Simulation summary

| Compound | Functional | Longitudinal speed of sound [km/s] | Transverse speed of sound [km/s] | Debye temperature [K] | experiment |
|---|---|---|---|---|---|
| bcc Ba | PBE+D3 | 2.13 | 1.27 | 102 | longitudinal speed of sound 2080 m/s (295 K), transverse speed of sound 1.28 km/s, Debye temperature 110 K (bcc) |